Simulation summary

Compound	Space group	Case	experiment	Theory	B0 [GPa]
LaZn₂As₂	No. 164	-	-	r2SCAN	74
NaCl-type tin selenide	-	-	SnSe (Pnma): bulk modulus 31 GPa (isothermal)	LDA	60
zinc-blende AlP	F-43m	-4.5% biaxial strain in the (001) plane	unstrained AlP (F-43m): bulk modulus 95 GPa	PBEsol	104
InAl₂P₂As	No. 119	-	-	PET-OMAD-S (machine-learned potential)	71
TaNbGe	No. 156	-	-	PBEsol	168
cubic gallium antimonide	-	ε_biax = +1.2% in the (001) plane	unstrained GaSb (cubic, F-43m): bulk modulus 55 GPa	PBEsol	49
Nb4Ni4Si7	I4/mmm	-	-	r2SCAN	211
RuIrPtCu	P3m1	-	-	PET-MAD-S 1.6 (machine-learned potential)	236